Computed values

Calculations on AgNbZr (No. 129) with r2SCAN yield a PDOS(E<sub>F</sub>) of zirconium 4d orbitals per eV per atom of Zr of 0.98, a PDOS(E<sub>F</sub>) of niobium 4d orbitals per eV per atom of Nb of 0.96 and a PDOS(E<sub>F</sub>) of silver 4d orbitals per eV per atom of Ag of 0.048.

With r2SCAN+rVV10, we obtain for RbPoS3 (P-1) an average volume per atom of 29 A^3/atom.

Calculations on SiSn (No. 186) (-1% biaxial strain in the (0001) plane) with r2SCAN yield a strain energy of 2.658 meV atom⁻¹ and a half-trace of the in-plane stress tensor (compression negative) of -1.592 GPa.

Calculations on Al<sub>2</sub>As<sub>5</sub>Ga<sub>2</sub>In<sub>3</sub>Sb<sub>2</sub> (No. 8) with HSE06 yield a theoretical VBM–CBM gap of 0.7 eV.

With r2SCAN+rVV10 shifted to the HSE06 gap, we obtain for Au<sub>2</sub>Cl<sub>2</sub>Se (No. 2) a theoretical E<sub>onset</sub> − E<sub>g</sub> of 0.78 eV, a photon energy hν at the 10 per micron onset of direct absorption of 1.41 eV and a η<sub>max</sub> of an ideal 0.5 μm thick solar cell (direct transitions only) of 7.2 %.

With r2SCAN, we obtain for AsClCs<sub>2</sub>F<sub>6</sub> (No. 166) an average QTAIM atomic volume of Cs of 38.5 Å³, an average QTAIM atomic volume of As of 5.0 Å³, an average QTAIM atomic volume of Cl of 42.1 Å³ and an average QTAIM atomic volume of F of 15.4 Å³.

Calculations on Nb4SiTe4 (Pbam) with r2SCAN+rVV10 yield an rms displacement of Te along the a axis at 298 K of 0.102 Å, a square root of the b-axis mean-square displacement of Te at 298 K of 0.102 Å and an rms thermal displacement of Te atoms parallel to c at 298 K of 0.092 Å.

Calculations on Au<sub>2</sub>Zn<sub>4</sub>Zr<sub>3</sub> (No. 12) with r2SCAN yield a PDOS(E<sub>F</sub>) of zirconium 4d orbitals per eV per atom of Zr of 1.01, a PDOS(E<sub>F</sub>) of gold 5d orbitals per eV per atom of Au of 0.089 and a PDOS(E<sub>F</sub>) of zinc 3d orbitals per eV per atom of Zn of 0.014.

With PET-OMAD-S (machine-learned potential), we obtain for Rh<sub>2</sub>ZnZr (No. 225) an average volume per atom of 15 A^3/atom.

Calculations on a Li<sub>i</sub> center in Sc<sub>2</sub>Se<sub>3</sub> (No. 70) (in the growth that favours it most) with r2SCAN with HSE06 band edges yield a formation energy in the +1 charge state with the Fermi level at the valence band maximum of -1.45 eV and a formation energy in the 0 charge state with the Fermi level at the valence band maximum of -0.01 eV.

With r2SCAN, we obtain for Au<sub>2</sub>Pd<sub>2</sub>Si<sub>4</sub>Sr<sub>3</sub> (No. 71) an unscreened plasma energy of the conduction electrons of 3.84 eV, a lowest bare plasma energy over all polarisations of 2.24 eV, a lowest plasmon frequency of 13.29 eV, a plasmonic quality factor −ε<sub>1</sub>/ε<sub>2</sub> at 633 nm of 0.61, a solar absorptance of an opaque sample of 44 % and a visible light transmittance of a 10 nm film of 47 %.

Calculations on Au<sub>4</sub>Ga<sub>2</sub>MgY (No. 166) with r2SCAN yield an electric field gradient V<sub>zz</sub> at Y of 0.76 ×10²¹ V/m², an asymmetry parameter of the electric field gradient at Y of 0.00, an electric field gradient V<sub>zz</sub> at Mg of 0.78 ×10²¹ V/m², an asymmetry parameter of the electric field gradient at Mg of 0.00, a size of the Mg NMR quadrupolar coupling C<sub>Q</sub> of 3.77 MHz and a frequency of the uppermost Mg NQR line of 1.13 MHz.

Calculations on H<sub>2</sub>Ni<sub>2</sub>Th (No. 191) with r2SCAN yield a resistivity ρ at 300 K of 18 uOhm cm.

Experimentally, TeZn (F-43m) has an electronic permittivity of 7.28. Experimentally, TeZn (zincblende, F-43m) has a refractive index of 2.8 (at 1030 nm). With r2SCAN+D3(BJ)-ATM, we obtain for TeZn (No. 186) a minimum optical phonon frequency ω<sub>min</sub> at the Γ point (imaginary modes negative) of 17.56 cm^-1, an orientationally averaged electronic relative permittivity ε<sub>r</sub>,∞ of 7.793 and a zero-frequency electronic refractive index (directional average) of 2.792.

With r2SCAN shifted to the HSE06 gap, we obtain for F<sub>7</sub>GdZr (No. 4) a 589 nm refractive index along an indicatrix axis inclined at 6° to a of 1.48, a refractive index for 589 nm light polarised parallel to the b-axis of 1.48 and a refractive index at 589 nm nearly normal to the ab plane of 1.49.

Calculations on FeGa<sub>3</sub>Sr<sub>2</sub> (No. 194) with r2SCAN yield a density of states at the Fermi level of 0.32 per eV per atom.

Calculations on Ag<sub>2</sub>ScZn<sub>6</sub> (No. 71) with r2SCAN yield a Zn–Zn nearest-neighbor distance of 2.53 Å, an Ag–Zn nearest-neighbor distance of 2.69 Å and a Sc–Zn nearest-neighbor distance of 2.85 Å.

Calculations on Ag<sub>2</sub>CdGeS<sub>4</sub> (No. 121) with r2SCAN yield a powder d<sub>eff</sub> of 12.5 pm/V, a largest nonlinear optical coefficient d with fundamental and second harmonic polarised in the same direction of 17.0 pm/V and a Miller's delta of 0.074 pm/V.

Calculations on Mn<sub>3</sub>Ni<sub>2</sub>O<sub>8</sub> (No. 12) (at 600 K) with r2SCAN+U yield an a-axis lattice thermal conductivity of 7.5 W/(m·K), a b-direction phonon thermal conductivity k<sub>ph</sub> of 14 W/(m·K) and a κ<sub>ph</sub> ∥ c of 14 W/(m·K).

Calculations on Br<sub>2</sub>HfI<sub>2</sub> (No. 13) with HSE06 yield a theoretical smallest direct gap of 3.35 eV, a theoretical electronic band gap E<sub>g</sub> with SOC included of 2.99 eV and a theoretical direct band gap with SOC of 3.16 eV.

With HSE06, we obtain for Mg2Pb3Se3S2 (Imm2) a theoretical VBM–CBM gap of 1.2 eV.

Calculations on Al<sub>3</sub>RhRu<sub>2</sub> (No. 65) with r2SCAN yield a Drude plasma energy ħΩ_p of 6.26 eV, an rms electron group velocity at E<sub>F</sub> of 5.62 ×10⁵ m/s, a resistivity–mean free path product (ρλ) of 8.56 ×10⁻¹⁶ Ω m², a ħω_p,min of 5.66 eV, a largest principal value of ω<sub>p</sub> of 6.70 eV and a figure of merit ρλ along the optimal transport axis of 7.00 ×10⁻¹⁶ Ω m².

Calculations on AgAu<sub>2</sub>In<sub>2</sub>Sn (No. 115) (-1.5% biaxial strain in the (001) plane) with r2SCAN yield an a-axis lattice constant of 4.573 Å, a c of 6.606 Å, a ρ of 10.22 g/cm³, a ⟨d<sub>NN</sub>⟩ of 2.819 Å, a shortest Sn nearest-neighbour distance of 2.816 Å and a longest center-to-vertex distance in the Sn coordination polyhedron of 2.816 Å.

Calculations on Sc2MgZr2 (P-3m1) with r2SCAN yield a K<sub>0</sub> of 64 GPa.